At the MACE-MPA-0 (machine-learned potential) level, tetragonal Co₂FeAl₄ (I4mm, #107) (remark: without LO-TO splitting) shows a highest zone-center phonon frequency of 317 cm-1.
According to r2SCAN meta-GGA, rhombohedral CaSe (R3m, #160) (remark: without LO-TO splitting) has a highest zone-center phonon frequency of 270 cm-1. Experimentally, CaSe (Fm-3m) has a highest zone-centre phonon of 168 cm⁻¹ (single crystal, infrared reflection).